compound & symmetry & system & functional & remark & magnetic moment per atom [Bohr magnetons per atom] & lab value \\
\hline
Mg2RuH6 & Fm-3m & - & r2SCAN & - & 0.0 & - \\
UIrSi₃ & I4mm & - & r2SCAN & - & 0.0 & saturation moment per atom = 0.132 μB (single crystal, in a saturating field, along c, 2 K, magnetisation) \\
Fe₆Ge₂Si & P6̄2m & - & r2SCAN & - & 1.5 & - \\
ordered Ga₀.₂Al₀.₈As & P3m1 & - & r2SCAN+rVV10 & - & 0.0 & - \\
AlW3O8 & P-1 & - & r2SCAN+U & - & 0.0 & - \\
WCr₅Ir₆ & P2/m & - & r2SCAN & - & 0.0 & - \\
Ti₂CrCoPt₂Al₂ & Pmmm & - & PBEsol & - & 0.1 & - \\
CoTaMo₄ & Cmmm & - & rMS-RPBEl & - & 0.4 & - \\
LiMn2GaGe2 & P4mm & - & r2SCAN & - & 0.0 & - \\
Sr4SnN4 & P21/c & - & r2SCAN & - & 0.0 & - \\
Mn₃Co₂ & R3̄m & - & r2SCAN & - & 0.0 & - \\
Pt₂NiGa & P4/mmm & +4.5% shear strain between [001] and [100] & HSE06 & doubtful: the cells may be in different spin or electronic states, so their differences needn't come from the stated change & 0.3 & - \\